- C12H10CuN12 (P-1): r2SCAN+D4 magnetic moment per atom 0.03 Bohr magnetons per atom
- AgInAu2Sn2 (R3m): DFT-PBEsol mean atomic volume 22.8 Å³ per atom
- AgCoF3 (P-1): r2SCAN+U electric field gradient (EFG) V_zz at silver nuclei -1.65 ×10²¹ V/m², Ag quadrupolar asymmetry parameter η_Q 0.39, electric field gradient (EFG) V_zz at cobalt nuclei 9.00 ×10²¹ V/m², Co quadrupolar asymmetry parameter η_Q 0.20, magnitude of the Co quadrupole coupling constant 91.4 MHz, highest nuclear quadrupole resonance frequency of cobalt 19.5 MHz
- CaW2O6 (C2/m): r2SCAN+U (remark: One compound that might be among its lowest competing phases, W8O21 (from the Materials Project, space group Pbam, with 116 atoms in its primitive cell), went uncalculated, so the energy above the hull may be too low) energy above the hull (EAH) 84 meV per atom